| Compound | Space group | Theory | Result | experiment |
|---|---|---|---|---|
| Y6PdAs2Se3 | C2/m | r²SCAN | shear modulus 43.0 GPa; E 109 GPa; Poisson's ratio 0.26; mass per unit volume 5.83 g cm⁻³; bulk modulus B 76.8 GPa; AU 0.75 | - |
| Mg₂₄Zn₄Ni₃SnO₃₂ | I4/mmm, #139 | r2SCAN+U | shear modulus 98 GPa; E 246 GPa | - |
| Zr₆TiPd | I4/mmm, #139 | r²SCAN | shear modulus 38.5 GPa; E 102 GPa; Poisson's ratio 0.33; mass per unit volume 6.82 g cm⁻³; bulk modulus B 99.4 GPa; AU 0.70 | - |
| CuInCr4Te8 | F-43m | r2SCAN+rVV10 | shear modulus 25.5 GPa; E 66.9 GPa; Poisson's ratio 0.31; mass per unit volume 6.25 g cm⁻³; bulk modulus B 58.8 GPa; AU 0.20 | - |
| LaAg₂Ga | Amm2, #38 | r²SCAN | shear modulus 23.7 GPa; E 64.0 GPa; Poisson's ratio 0.35; mass per unit volume 8.03 g cm⁻³; bulk modulus B 72.4 GPa; AU 1.2 | - |
| BaPtSn₃ | I4mm, #107 | r²SCAN | shear modulus 31.4 GPa; E 81.6 GPa; Poisson's ratio 0.30; mass per unit volume 8.42 g cm⁻³; bulk modulus B 68.3 GPa; AU 0.01 | - |
| HfZrNi₄Ga₂ | P6̄m2, #187 | r²SCAN | shear modulus 73.3 GPa; E 192 GPa; Poisson's ratio 0.31; mass per unit volume 9.38 g cm⁻³; bulk modulus B 169 GPa; AU 0.09 | - |
| BaCaIr₂Si₂ | P4mm, #99 | r2SCAN+rVV10 | shear modulus 36.8 GPa; E 87.0 GPa; Poisson's ratio 0.18; mass per unit volume 7.28 g cm⁻³; bulk modulus B 25.5 GPa; AU 5.3 | - |
| K₂CeYSe₄ | P2/m, #10 | r2SCAN+rVV10 | shear modulus 24.9 GPa; E 61.7 GPa; Poisson's ratio 0.24; mass per unit volume 4.33 g cm⁻³; bulk modulus B 39.0 GPa; AU 0.64 | - |
| cubic perovskite strontium ferrate(IV) | - | r2SCAN+U | shear modulus 102 GPa; E 255 GPa; Poisson's ratio 0.24; mass per unit volume 5.57 g cm⁻³; bulk modulus B 165 GPa; AU 0.06 | density = 5.488 g/cm³ (perovskite, from unit-cell volume), bulk modulus = 146 GPa |
| Ta₄CrMn | P4/mmm, #123 | r²SCAN | shear modulus 82.5 GPa; E 220 GPa; Poisson's ratio 0.33; mass per unit volume 14.7 g cm⁻³; bulk modulus B 222 GPa | - |
| CaPd3Ge | P4mm | r²SCAN | shear modulus 38.1 GPa; E 102 GPa; Poisson's ratio 0.34; mass per unit volume 7.74 g cm⁻³; bulk modulus B 105 GPa; AU 0.20 | - |